First-principles data

Task: estimate the PBE+U result for Cr3O8 in P-1 (remark: the magnetic order is undecided).
Answer: largest atomic moment 1.68 μB, magnetisation 0.00 T and lead of parallel spins over the best other order 0.0 meV per magnetic atom

Q: What does PBEsol give for BaV₂H₂ in P-3m1, #164?
A: The lowest optical phonon at the zone centre (negative if imaginary) is -244.0 cm⁻¹.

Q: What does r2SCAN give for GeSi₂O₆ in C2, #5?
A: The volume is 13.0 Å³ per atom.

Q: What does r²SCAN+rVV10 give for PdBi2 in I4/mcm?
A: The density is 12.05 g/cm³, the cohesive energy is 3.34 eV/atom and the states at Fermi level is 0.445 per eV per atom.
In experiments on PdBi2 (froodite, C2/m), the density is 11.5 g/cm³ (synthetic, measured).

Task: estimate the r2SCAN result for TlNbO₄ in C2/c, #15.
Answer: net moment 0.00 μB per atom

Q: What does HSE06 with charge correction give for the Ba–O defect in a layer of Ga₁₇In₁₉N₃₆ of thickness 10 nm?
A: The level above the valence edge is 0.6772 eV.

Task: estimate the HSE (32% exact exchange) result for the Sn dopant in Al₂₇Ga₂₁N₄₈ under an applied strain of −1.5%.
Answer: energy over the unstrained binaries 39 meV per cation

Q: What does PBEsol with the coupling to phonons give for NaAgIn₄Bi in P4/mmm, #123?
A: The Sommerfeld coefficient γ is 13.71 mJ/(mol K²).

Q: What does B3LYP give for sodium dichromate(VI) in C2/m, #12?
A: The volume is 15.4 Å³ per atom.
Measurements on Na2Cr2O7 (P-1) find a volume of 14.51 Å³/atom (diffraction).

Q: What does r2SCAN give for half-Heusler NiZnSb?
A: The shear modulus is 41 GPa and the Young's modulus is 110 GPa.

Task: estimate the r2SCAN result for Ge₂Sn in I4₁/amd, #141.
Answer: energy of formation 0.05 eV per atom

Q: What does LDA give for dibismuth tetroxide in C2/c, #15?
A: The density is 9.67 g/cm³.